DFT results

Bi2Si2O7 (space group C2/m, No. 12) by B3LYP -> calculated least direct gap 3.93 eV, density 6.19 g/cm³, energy above competing phases 57 meV/atom
PbVWO6 (space group C2, No. 5) by HSE06 -> calculated least direct gap 2.52 eV, calculated band gap with spin-orbit coupling 2.31 eV
MgCoCrS4 (space group Imma, No. 74) by HSE06 -> calculated least direct gap 2.00 eV
SnP3O9 (space group P312, No. 149) by r2SCAN -> calculated least direct gap 3.81 eV, calculated band gap with spin-orbit coupling 3.80 eV
Tl2InCl3 (space group Cmcm, No. 63) by r²SCAN+rVV10 -> calculated least direct gap 2.53 eV, calculated band gap with spin-orbit coupling 2.32 eV
Cs2SiB4O9 (space group C2) by HSE06 -> calculated least direct gap 6.44 eV, calculated band gap with spin-orbit coupling 6.44 eV
TlRe3Se4Cl2 (space group P-1, No. 2) by HSE06 -> calculated least direct gap 2.35 eV
Ca3SiO5 (space group P63mc) by HSE06 -> calculated least direct gap 4.38 eV
α-tellurium dioxide (space group P41212, No. 92), single point on the r2SCAN geometry by DD-RSH-CAM with spin-orbit coupling -> calculated least direct gap 4.85 eV [experimental value: smallest direct gap 3.79 eV (alpha-TeO2 (paratellurite), powder, diffuse reflectance spectroscopy)]
In2TiO3 (space group Pnma, No. 62) by HSE06 -> calculated least direct gap 1.68 eV, calculated band gap with spin-orbit coupling 1.60 eV
Sr2SiS4 (space group Pnma, No. 62) by HSE06 -> calculated least direct gap 4.15 eV, calculated band gap with spin-orbit coupling 4.15 eV [experimental value: Sr2SiS4 (P21/m): optical gap 4.35 eV (roughly, the onset of absorption, at an unstated temperature, by diffuse reflectance, on a powder); Sr2SiS4 (monoclinic P21/m): band gap 4.35 eV (powder, diffuse reflectance)]